Compound & Symmetry & Functional & Result & expt. \\
\hline
delafossite PdCoO2 & R-3m & GGA-PBEsol & standard entropy at 298.15 K 65.32 J/(mol K) & - \\
tantalum monophosphide (TaP) & P-6m2, #187 & r2SCAN, harmonic, at constant volume & harmonic heat capacity C_V at 298 K (r2SCAN) 43.2 J/(mol K) & - \\
CoNiAl & I4mm, #107 & PBEsol+DMFT & electronic specific-heat coefficient γ 15.015 mJ/(mol K²) & - \\
YHf2Zr3N6 & C2/m & r²SCAN & energy above the hull (EAH) 51 meV per atom; atomization energy per atom 7.14 eV/atom; total DOS at the Fermi energy 0.30 per eV per atom; bare Sommerfeld coefficient 8.4 mJ/(mol K²); calculated density 9.08 g/cm3; E_form (SOC) -1.918 eV/atom & - \\
1T-tantalum carbosulfide (Ta2CS2) & - & r2SCAN+rVV10 & isochoric heat capacity C_V at T = 50 K 20.5 J/(mol K); isochoric heat capacity C_V at T = 100 K 50.0 J/(mol K); isochoric heat capacity C_V at T = 200 K 85.5 J/(mol K); isochoric heat capacity C_V at T = 298 K 102.5 J/(mol K); isochoric heat capacity C_V at T = 600 K 118.0 J/(mol K); isochoric heat capacity C_V at T = 1000 K 122.0 J/(mol K) & - \\
Ta3Ru2Pt & Cmmm, #65 & r²SCAN & energy above the hull (EAH) 97 meV per atom; atomization energy per atom 7.44 eV/atom; total DOS at the Fermi energy 0.79 per eV per atom; bare Sommerfeld coefficient 11.16 mJ/(mol K²); calculated density 16.33 g/cm3; E_form (SOC) -0.422 eV/atom & - \\
SrZrNi10 & Pmmm & r²SCAN & energy above the hull (EAH) 38 meV per atom; atomization energy per atom 4.62 eV/atom; total DOS at the Fermi energy 0.76 per eV per atom; bare Sommerfeld coefficient 21.6 mJ/(mol K²); calculated density 7.96 g/cm3 & - \\
Ba2PdScO6 & Fm-3m, #225 & r²SCAN & energy above the hull (EAH) 8 meV per atom; atomization energy per atom 5.32 eV/atom; total DOS at the Fermi energy 0.52 per eV per atom; bare Sommerfeld coefficient 12.3 mJ/(mol K²); calculated density 6.42 g/cm3 & - \\
C40 titanium disilicide & - & r2SCAN with the coupling to phonons & r2SCAN Sommerfeld coefficient 3.73 mJ/(mol K²) & TiSi2 (Fddd): Sommerfeld coefficient 3.36 mJ/(mol K²) (from 1.6 to 22 K, from the heat capacity, on a single crystal) \\
Pd2SeS3 & P-3m1 & PBEsol+DMFT & electronic specific-heat coefficient γ 5.478 mJ/(mol K²) & - \\
NiPS & Pca21 & r²SCAN & energy above the hull (EAH) 28 meV per atom; atomization energy per atom 4.09 eV/atom; total DOS at the Fermi energy 0.32 per eV per atom; bare Sommerfeld coefficient 2.28 mJ/(mol K²); calculated density 4.73 g/cm3 & - \\
LaAg6Zn6 & Immm, #71 & r²SCAN & energy above the hull (EAH) 9 meV per atom; atomization energy per atom 2.48 eV/atom; total DOS at the Fermi energy 0.36 per eV per atom; bare Sommerfeld coefficient 11.0 mJ/(mol K²); calculated density 8.77 g/cm3 & - \\
Ag4Co & Ibam & PBEsol+DMFT & electronic specific-heat coefficient γ 99.35 mJ/(mol K²) & - \\
paulmooreite (Pb2As2O5) & - & r²SCAN & entropy of lattice vibrations at 50 K 42.3 J/(mol K); entropy of lattice vibrations at 100 K 99.9 J/(mol K); entropy of lattice vibrations at 200 K 190.8 J/(mol K); entropy of lattice vibrations at 298 K 259.2 J/(mol K); entropy of lattice vibrations at 600 K 398.7 J/(mol K); entropy of lattice vibrations at 1000 K 509.4 J/(mol K) & - \\
Na2CeThSe4 & P2/m, #10 & r2SCAN+rVV10 & energy above the hull (EAH) 38 meV per atom; atomization energy per atom 4.79 eV/atom; total DOS at the Fermi energy 0.57 per eV per atom; bare Sommerfeld coefficient 10.80 mJ/(mol K²); calculated density 5.68 g/cm3; E_form (SOC) -1.817 eV/atom & - \\
Au13In2 & P-1, #2 & r²SCAN & energy above the hull (EAH) 33 meV per atom; atomization energy per atom 3.33 eV/atom; total DOS at the Fermi energy 0.29 per eV per atom; bare Sommerfeld coefficient 10.3 mJ/(mol K²); calculated density 16.42 g/cm3; E_form (SOC) -0.040 eV/atom & - \\